Computed values

When MgNi2F6 (space group P-31m, trigonal) is calculated with r2SCAN+U (remark: without LO-TO splitting), the maximum zone-center phonon frequency (no LO-TO splitting) is 492 1/cm.
We ran DFT-HSE06 on AcAg2BS4 (space group I222, orthorhombic) (-3.6% [100] uniaxial strain) (remark: without LO-TO splitting) and found that its maximum zone-center phonon frequency (no LO-TO splitting) is 661 1/cm.
When NbVFe (space group Imma, orthorhombic) (-1.2% (010) biaxial strain) is calculated with PET-OMat-S (machine-learned potential) (remark: without LO-TO splitting), the maximum zone-center phonon frequency (no LO-TO splitting) is 369 1/cm.
We ran DFT-r2SCAN on C-type praseodymium(III) oxide (remark: without LO-TO splitting) and found that its maximum zone-center phonon frequency (no LO-TO splitting) is 539 1/cm. When Pr2O3 (P-3m1) is measured, the highest zone-centre phonon is 413 cm⁻¹ (single crystal, Raman spectroscopy).
We ran DFT-r2SCAN on Ba2LaSbO6 (space group Fm-3m, cubic) (remark: has imaginary modes; without LO-TO splitting) and found that its maximum zone-center phonon frequency (no LO-TO splitting) is 750 1/cm.
We ran r2SCAN+rVV10 on La2ZnSe4 (space group Fd-3m, cubic) (remark: without LO-TO splitting) and found that its maximum zone-center phonon frequency (no LO-TO splitting) is 208 1/cm.
When ordered Hg0.75Zn0.25Se0.25Te0.75 (space group Pmm2, orthorhombic) is calculated with DFT-r2SCAN (remark: without LO-TO splitting), the maximum zone-center phonon frequency (no LO-TO splitting) is 177 1/cm.
When Li2CdI4 (space group P-42m) (-1.2% biaxial strain in the (001) plane) is calculated with DFT-r2SCAN (remark: without LO-TO splitting), the maximum zone-center phonon frequency (no LO-TO splitting) is 300 1/cm.
When Hf2TiSe6 (space group R-3, rhombohedral) (-1.5% (0001) biaxial strain) is calculated with r2SCAN+D3(BJ) (remark: without LO-TO splitting), the maximum zone-center phonon frequency (no LO-TO splitting) is 262 1/cm.
When GdTaO4 (gadolinium tantalate) (space group Cmc2_1, orthorhombic) is calculated with DFT-r2SCAN (remark: has imaginary modes; without LO-TO splitting), the maximum zone-center phonon frequency (no LO-TO splitting) is 868 1/cm.
When MgNbVO6 (space group P4_2nm, tetragonal) is calculated with DFT-r2SCAN (remark: has imaginary modes; without LO-TO splitting), the maximum zone-center phonon frequency (no LO-TO splitting) is 857 1/cm.
When CsAg(NO3)2 (space group C2/m, monoclinic) is calculated with DFT-r2SCAN (remark: without LO-TO splitting), the maximum zone-center phonon frequency (no LO-TO splitting) is 1491 1/cm.
When HgPbZn3S3Te2 (space group Cm, monoclinic) is calculated with DFT-r2SCAN (remark: without LO-TO splitting), the maximum zone-center phonon frequency (no LO-TO splitting) is 318 1/cm.
When HfTaSi2C4 (space group P3m1, trigonal) is calculated with PET-OMat-S (machine-learned potential) (remark: without LO-TO splitting), the maximum zone-center phonon frequency (no LO-TO splitting) is 772 1/cm.
When Cs2PbBr4 (space group C2/m, monoclinic) (-2% (010) biaxial strain) is calculated with DFT-PBEsol (remark: without LO-TO splitting), the maximum zone-center phonon frequency (no LO-TO splitting) is 130 1/cm.
We ran HSE06+D3 on rocksalt potassium chloride (remark: without LO-TO splitting) and found that its maximum zone-center phonon frequency (no LO-TO splitting) is 155 1/cm. In the lab, it shows a highest zone-centre phonon of 145.4 cm⁻¹.